Calculated properties

rVV10 gives ordered CoIn0.2Al0.8(110) surface (P4/mmm, no. 123) (8.0 Å film) a DOS near EF (about ±0.2 eV) of 0.843 states/eV per atom. HSE06+SOC predicts that Pt9Cu3B5 (P-62m, no. 189) has a ratio of electrical conductivity to relaxation time at 300 K without doping of 210 ×10¹⁸ per Ω m s, a ratio of electrical conductivity to relaxation time at 600 K without doping of 220 ×10¹⁸ per Ω m s and a ratio of electrical conductivity to relaxation time at 900 K without doping of 220 ×10¹⁸ per Ω m s. r2SCAN+D3(BJ)-ATM gives Hf3S3Se2Te (P3m1, no. 156) a formation enthalpy of -1.61 eV atom⁻¹. DFT (r2SCAN) predicts that CuAu4Zn7 (P-1) has a principal component of the electric field gradient at the copper site of -4.14 ×10²¹ V/m², an EFG asymmetry (Cu) of 0.14, a Cu NQCC (absolute value) of 22.0 MHz and a highest ν_NQR(Cu) of 11.0 MHz. DFT (LDA) gives manganese disilicide (MnSi2) (P4/mmm, no. 123) a DOS near EF (about ±0.2 eV) of 0.613 states/eV per atom and a mean carrier speed at the Fermi energy of 5.119 10⁵ m/s. DFT (r2SCAN) predicts that substitutional Mn on the Si site (MnSi) in melt-quenched amorphous O-Si (33.3 at.% Si, balance O) (mean over sites) (remark: the same calculation in HSE06 failed its lab check; a learned potential made the glass) has a charge-state transition level (0/+) referenced to the VBM of 0.97 eV, a charge-state transition level (−/0) referenced to the VBM of 3.06 eV and a charge-state transition level (2−/−) referenced to the VBM of 5.41 eV. DFT (r2SCAN) predicts that Na2BaPa2O7 (I4/mmm) has a hydrostatic pressure coefficient of the energy gap of 5.6 meV/GPa, a calculated dE_g/d ln V of -0.44 eV, a calculated hydrostatic deformation potential of the lowest direct gap (dE/d ln V) of -0.17 eV and a bulk modulus (K) of 78.3 GPa. r2SCAN and HSE06 gives AgCu2F6 (P2_1/c, no. 14) a clamped-ion dielectric permittivity ε(∞) of 2.85, an ε_ion of 2.84, a RI of 1.69, an optical birefringence of 0.207, a below-gap reflectance of 0.066 and an electronic polarizability of 10.3 Å³ per formula unit. HSE06+SOC predicts that free holes in zirconium thallium carbide (Zr2TlC) (P6_3/mmc, no. 194) has a S at carrier concentration 1e+18 cm⁻³ and T = 600 K of 10 μV K⁻¹, a S at carrier concentration 1e+19 cm⁻³ and T = 600 K of 10 μV K⁻¹, a S at carrier concentration 1e+20 cm⁻³ and T = 600 K of 10 μV K⁻¹ and a S at carrier concentration 1e+21 cm⁻³ and T = 600 K of 8 μV K⁻¹. r2SCAN0+SOC predicts that lanthanum diselenide (LaSe2) (Immm, no. 71) has a calculated VBM–CBM gap of 2.75 eV. In experiments on LaSe2 (P21/c), the band gap is 1.06 eV (film, optical transmission). vdW-DF-cx predicts that ErBiW2O9 (Pnma, no. 62) has a formation enthalpy of -2.41 eV atom⁻¹. r2SCAN+U predicts that (VO)3(AsO4)2·2H2O (P-1, no. 2) has a mean V Bader volume of 7.1 Å³, a mean H Bader volume of 1.7 Å³, a mean As Bader volume of 7.6 Å³ and a mean O Bader volume of 14.6 Å³. DFT (r2SCAN) predicts that a V3Si contact to c-BN(110) has a specific interfacial energy of 3.35 J/m^2. DFT (r2SCAN) gives Ti4NbN4 (I4/m, no. 87) a ρ_calc of 5.89 g/cm^3, a signed distance to the hull of all other phases (positive above) of 32 meV per atom, a cohesive energy Ec of 6.63 eV atom⁻¹ and a density of states at the Fermi level of 0.44 per eV per atom. r2SCAN+rVV10 shifted to the HSE06 gap predicts that LiAgBr2 (P-4m2, no. 115) has a n(0) of 1.82, a clamped-ion dielectric permittivity ε(∞) of 3.30, a n(589 nm) of 1.86, a birefringence Δn at long wavelengths of 0.013, a birefringence at a wavelength of 589 nm of 0.013 and an Abbe number (νd) of 27. DFT (r2SCAN) gives Ca3Ge2 (R-3) a calculated VBM–CBM gap of 0.37 eV. DFT (r2SCAN) gives MgRh2IrO6 (R3, no. 146) (at 300 K) a lattice thermal conductivity along the a axis within a single 100 nm grain of 11 W/m-K, a b-axis lattice thermal conductivity of a single 100 nm grain of 11 W/m-K and a lattice thermal conductivity κL of an individual 100 nm crystallite along the c axis of 10 W/m-K. DFT (r2SCAN) gives Hf2RhPd5 (Pbam) an unscreened Drude plasma frequency ħω_p of 3.71 eV, a smallest principal value of unscreened ħω_p of 3.54 eV, an energy of the lowest plasmon mode of 9.81 eV, a solar absorptivity of the opaque material of 47 %, a daylight transmittance of a 10 nm film of 11 % and a width of the hyperbolic region of 0.00 eV. optB88-vdW gives Hg5S2Se3 (R3m) (remark: doubtful: it includes the strain energy of another functional's geometry) a formation enthalpy of -0.13 eV atom⁻¹. DFT (r2SCAN) predicts that LaY5Au6 (Cmmm) has a DOS at EF with SOC of 0.56 per eV per atom. DFT (r2SCAN) gives Nb6VSn (Cmmm) a principal component of the electric field gradient at the vanadium site of 4.86 ×10²¹ V/m², an EFG asymmetry (V) of 0.59, a V NQCC (absolute value) of 6.11 MHz, a highest ν_NQR(V) of 1.26 MHz, a principal component of the electric field gradient at the tin site of -8.17 ×10²¹ V/m² and an EFG asymmetry (Sn) of 0.17. DFT (PBEsol) gives TiPdSi2 (Pmmm, no. 47) (remark: without LO-TO splitting) a maximum zone-center phonon frequency (no LO-TO splitting) of 356 cm-1. r2SCAN+rVV10 with HSE06 band edges gives a Sn-on-Hg antisite defect (SnHg) in Rb2Hg2SnTe4 (C2/m, no. 12) (in the growth that favours it most) (remark: further charges may be stable) an energy of defect formation with the Fermi level at the gap centre of 0.36 eV. DFT (r2SCAN) predicts that Rb3YSb2O6 (P-3m1, no. 164) has a mean atomic volume of 20.2 Å³/atom.